Simulation summary

magnesium dititanate (MgTi2O5) (Cc) by a learned potential, harmonic, on a structure that the potential relaxed and DFT didn't => edge ratio ν_high/ν_low of the lowest-lying vibrational band gap predicted by an ML potential (1 for a gapless spectrum) 1, zero-point energy from a machine-learned potential 76.0 meV atom⁻¹, vibrational entropy at 298 K from a machine-learning potential 121.6 J/(mol K) [experiment: MgTi2O5 (Cmcm): standard entropy = 125 J/(mol K) (polycrystal, 298 K, PPMS calorimetry 2-300 K)]